Lattice constant a, by material and method

spinel MgFe2O4. Calculations give 8.537 Å with PBE+U. Experiment gives 8.36 Å (spinel, inversion 0.90) and 8.391 Å (spinel, ambient conditions).

RbHgCl3 (Pm-3m). Calculations give 5.294 Å with r²SCAN. In the lab it is 5.219 Å (cubic).

cubic Laves phase SrPd2 (Fd-3m). Calculations give 7.933 Å with GGA-PBE, 7.781 Å with GGA-PBEsol and 7.868 Å with r²SCAN. In the lab it is 7.8 Å (Cu2Mg type (C15), X-ray diffraction), 7.81 Å (MgCu2 type) and 7.826 Å (powder).

anti-CdI2-type CW2. Calculations give 3.032 Å with GGA-PBEsol and 3.05 Å with r²SCAN. Measurements give 3 Å (anti-CdI2 type) and 2.98 Å (Cd(OH)2 type, electron diffraction).

L12 FePt3. Calculations give 3.863 Å with OFR2, 3.889 Å with r²SCAN, 3.893 Å with PBE0, 3.954 Å with B3LYP and 3.892 Å with HSE. Measurements give 3.87 Å (L1_2).

KNi2S2 (I4/mmm). Calculations give 3.739 Å with GGA-PBEsol, 3.793 Å with r²SCAN and 3.826 Å with GGA-PBE. Experiment gives 3.791 Å (diffraction) and 3.792 Å (300 K, synchrotron X-ray powder diffraction).

L12 U3Si. Calculations give 4.195 Å with GGA-PBEsol and 4.241 Å with r²SCAN. In the lab it is 4.346 Å (diffraction).

CsTa3O6(SeO3)2 (P-3m1). Calculations give 5.542 Å with GGA-PBEsol, 5.592 Å with GGA-PBE, 5.535 Å with HSE, 5.549 Å with r²SCAN and 5.505 Å with DFT-LDA. Measurements give 5.515 Å (293 K, diffraction).

BaZnSbF (P4/nmm). Calculations give 4.403 Å with GGA-PBEsol, 4.482 Å with GGA-PBE and 4.447 Å with r²SCAN. In the lab it is 4.438 Å (powder) and 4.438 Å (293 K, diffraction).

cubic Tl2SiF6. Calculations give 8.626 Å with HSE. Measurements give 8.58 Å, 8.6 Å (J1_1 (K2PtCl6 type), diffraction), 8.568 Å (cubic) and 8.563 Å (293 K, powder X-ray diffraction).

Mg2Er Laves phase. Calculations give 6.074 Å with GGA-PBEsol. Measurements give 5.971 Å (4 K, neutron powder diffraction).

spinel ZnFe2O4. Calculations give 8.582 Å with BLYP, 8.449 Å with r2SCAN+U, 8.394 Å with r2SCAN0, 8.423 Å with r²SCAN and 8.067 Å with GGA-PBEsol. Experiment gives 8.449 Å (powder, 295 K, X-ray diffraction), 8.42 Å (spinel, synthetic), 8.416 Å (spinel) and 8.441 Å (spinel, X-ray powder diffraction).

Nd3Fe3Sb7 (P63/m). Calculations give 13.3 Å with GGA-PBE. Measurements give 13.18 Å (293 K).

double perovskite Ba2InNbO6. Calculations give 8.283 Å with HSE, 8.268 Å with GGA-PBEsol and 8.311 Å with r²SCAN. Measurements give 8.282 Å (diffraction).

Sm (R-3m). Calculations give 3.801 Å with GGA-PBE. In the lab it is 3.629 Å (α, 298 K), 3.628 Å (Sm type, 298 K) and 3.626 Å (α, 293 K).

chalcopyrite CdSnP2 (I-42d). Calculations give 5.927 Å with PBE0, 5.933 Å with HSE, 5.979 Å with GGA-PBE, 5.828 Å with DFT-LDA and 5.887 Å with GGA-PBEsol. In the lab it is 5.9 Å (chalcopyrite, 298 K), 5.901 Å (chalcopyrite, 298 K) and 5.902 Å (chalcopyrite).